Simulation summary

With r²SCAN, we obtain for SrZrSi2O7 (C2) (+2% biaxial strain in the (001) plane) a static dielectric constant of 13.1.
With GGA-PBEsol, we obtain for N2SiZn (#156) (remark: doubtful) a static dielectric constant of 10.5.
Calculations on Ag2BaGeS2Se2 (#5) with r2SCAN and r2SCAN+rVV10 yield a static dielectric constant of 12.4.
With GGA-PBEsol, we obtain for CaCd2Ga2N4 (#8) (constrained to the CaMg2Ga2N4 lattice) (remark: doubtful) a static dielectric constant of 18.7.
Calculations on AgBaScSe2Te (#36) with GGA-PBEsol (remark: doubtful) yield a static dielectric constant of 26.5.
Calculations on M-fergusonite NbO4Tb with r²SCAN yield a static dielectric constant of 19.5.
Calculations on Ag3SnF7 (Cm) with r²SCAN yield a static dielectric constant of 10.0.
With GGA-PBEsol, we obtain for Ge5O24SiZn12 (#1) a static dielectric constant of 8.4.
Calculations on As2BaCaMg2P2Sr2 (#8) with GGA-PBEsol (remark: doubtful) yield a static dielectric constant of 16.3.
Calculations on AsPPt (#198) with r²SCAN yield a static dielectric constant of 23.0.
With PBE+D3, we obtain for galena (PbS) a static dielectric constant of 141.0. In the lab, it shows a static permittivity of 174.4 (NaCl type).
Calculations on Hf3O8Zr (#1) with r²SCAN yield a static dielectric constant of 22.6.
Calculations on In2O3 (#12) with r²SCAN yield a static dielectric constant of 15.5.
With GGA-PBEsol, we obtain for GaLi3N2 (#206) ((110) plane strained biaxially by -3%) a static dielectric constant of 10.7.
Calculations on Gd2Mo4O15 (#2) with r2SCAN+U, with HSE06's ε∞ yield a static dielectric constant of 12.0.
Calculations on C12H6N4O2Zn (#7) with r2SCAN and r2SCAN+rVV10 yield a static dielectric constant of 4.1.
Calculations on O6SbSr2Y (#12) with GGA-PBEsol yield a static dielectric constant of 19.5. Experimentally, O6SbSr2Y (tetragonal) has a static permittivity of 10.9 (at 1 MHz).
With r2SCAN+D3(BJ), we obtain for Mg6TiO8 (Fm-3m) a static dielectric constant of 11.5.
Calculations on AsCoS (#29) with r²SCAN yield a static dielectric constant of 22.6.
Calculations on YCuF6 (R-3) with r2SCAN and HSE06 yield a static dielectric constant of 6.9.
Calculations on Al2INaS3 (#8) with GGA-PBEsol yield a static dielectric constant of 7.2.
Calculations on Bi2MnNiO6 (#14) with r2SCAN+U and HSE06 yield a static dielectric constant of 89.0.
Calculations on AgKO2Tl2 (#8) with GGA-PBEsol (remark: doubtful) yield a static dielectric constant of 18.7.
With GGA-PBEsol, we obtain for Zn2AlPN4 (I-4) a static dielectric constant of 9.7.
Calculations on LaLiO12P4 (#15) with r²SCAN yield a static dielectric constant of 6.3.
Calculations on GeO4Si (#9) with r²SCAN yield a static dielectric constant of 4.3.
With r²SCAN, we obtain for Mg2O4Si (#122) a static dielectric constant of 9.2. When Mg2O4Si (Pnma) is measured, the static permittivity is 6.22.
With r²SCAN, we obtain for Cu3S2TaTe2 (#35) (external pressure of 4 GPa) a static dielectric constant of 8.4.
With GGA-PBEsol, we obtain for β-AlCuO2 (remark: doubtful) a static dielectric constant of 10.0. As measured, AlCuO2 (R-3m) has a static permittivity of 9.3 (single crystal, in the basal plane, infrared reflectance and fringe fit).
Calculations on LuNaPo2 (#166) (+2.4% [11-20] uniaxial strain) with r²SCAN yield a static dielectric constant of 15.9.
Calculations on Li3PSe3Te (#8) with GGA-PBEsol yield a static dielectric constant of 10.0.
Calculations on CoF6Ti (#148) with r2SCAN+U and HSE06 yield a static dielectric constant of 7.1.